Crystal & Space group & System & Method & Remark & Result & experiment \\
\hline
CsPd$_2$Bi & No. 59 & - & r2SCAN+rVV10 & - & color coordinate L* 67; color coordinate a* 3; b* -4; CIE 1976 a,b chroma 5 & - \\
Ti6VBi2 & P-62m & - & r2SCAN & - & absolute value of eQV_zz/h at the bismuth nucleus 174 MHz; highest ν$_{NQR}$(Bi) 29.1 MHz & - \\
C16H12N2O2 & P-1 & - & r2SCAN+rVV10 & - & n(N 2p) per atom summed over filled states 3.2; DOS-weighted average of E − E$_{VBM}$ over occupied N 2p states -6.30 eV & - \\
BiO2 & F-43m & - & a learned potential, on a structure that the potential relaxed and DFT didn't & - & equilibrium volume V$_0$ from ML force field relaxation only (no DFT relaxation) 13.87 Å³ per atom; energy of formation ΔE$_f$ from a machine-learned interatomic potential at the geometry optimized with that potential rather than DFT -0.914 eV per atom; ML-potential decomposition energy (negative if stable, structure relaxed by the potential and not by DFT) 108 meV/atom & BiO2 (P21/m): volume = 23.80 Å³/atom (298 K, diffraction) \\
InSnSe$_3$ & No. 2 & - & r2SCAN+rVV10 & - & single-crystal elastic constant C24 -3.2 GPa; single-crystal elastic constant C25 0.6 GPa; single-crystal elastic constant C26 -2.2 GPa; single-crystal elastic constant C34 -22.9 GPa; single-crystal elastic constant C35 -2.2 GPa; single-crystal elastic constant C36 1.4 GPa & - \\
LuCoIn$_2$ & No. 63 & - & r2SCAN & - & mass density 9.51 g/cc; formation energy with respect to competing phases 81 meV/atom; E$_{coh}$ 3.74 eV per atom; DOS at E$_F$ 0.43 per eV per atom & - \\
Cu2SnSb & R-3m & - & MS-PBEl & - & DOS within ~0.2 eV of E$_F$ 0.438 states/eV per atom; average electron speed at the Fermi level 10.81 10⁵ m/s & - \\
Sc5CS4 & I4/m & - & r2SCAN & - & absorption cross section per particle volume (C$_{abs}$/V) for a small sphere immersed in water, 400 to 700 nm 16 μm²/μm³; absorption cross section per particle volume (C$_{abs}$/V) for a small sphere immersed in water, 700 to 1350 nm 24 μm²/μm³ & - \\
Ge2Bi2S5 & P-3m1 & - & LDA & - & effective mass of electrons 0.21 m_e & - \\
lithium aluminum selenide & I$\bar{4}$2d & -2.4% uniaxial strain along [100], other dimensions held & HSE06 & - & average nearest-neighbor distance 2.417 angstrom; shortest Li–X distance (X in the first shell) 2.520 angstrom; longest Li–neighbour distance in the first coordination sphere 2.523 angstrom & - \\
cubic diamond (C) & - & pair made of a native carbon interstitial and substitutional phosphorus & r2SCAN & P_C–C_i(+1) is lower with its parts further apart & pairing energy (P$_{C}^{+}$ + C$_{i}^{0}$ → (P$_{C}$-C$_{i}$)$^{+}$, positive means attraction) 1.03 eV & - \\
WMoBeB & No. 38 & - & r2SCAN & - & intraband plasma frequency 5.67 eV; root-mean-square Fermi velocity 5.73 ×10⁵ m/s; product of electrical resistivity ρ and carrier mean free path λ 9.59 ×10⁻¹⁶ Ω m²; min. plasma freq. 4.86 eV; max. plasma freq. 6.27 eV; ρλ along the most favorable axis 7.85 ×10⁻¹⁶ Ω m² & - \\
BaSr(SeO$_3$)$_2$ & No. 148 & n-type conduction & r2SCAN+SOC & - & thermopower at 900 K for a doping level of 1e+18 cm⁻³ -805 μV/K; thermopower at 900 K for a doping level of 1e+19 cm⁻³ -607 μV/K; thermopower at 900 K for a doping level of 1e+20 cm⁻³ -408 μV/K; thermopower at 900 K for a doping level of 1e+21 cm⁻³ -207 μV/K & - \\
Cs$_2$SnBr$_2$Cl$_2$ & No. 139 & 119Sn Mössbauer spectroscopy & r2SCAN+rVV10 & - & chemical isomer shift of tin relative to SnO$_2$ or CaSnO$_3$ 4.21 mm/s; Sn Mössbauer ΔE$_Q$ 0.14 mm/s; electric field gradient V$_{zz}$ at Sn -1.72 ×10²¹ V/m²; Sn-site field-gradient asymmetry parameter 0.00 & - \\
Hf$_5$PdZn$_4$ & No. 123 & - & r2SCAN & - & mean Bader atomic volume of hafnium 16.2 Å³; mean Bader atomic volume of palladium 21.9 Å³; mean Bader atomic volume of zinc 18.7 Å³ & - \\
Cu2PtCl6 & R-3 & - & HSE06 & - & computed E$_g$ (1L) 2.07 eV & - \\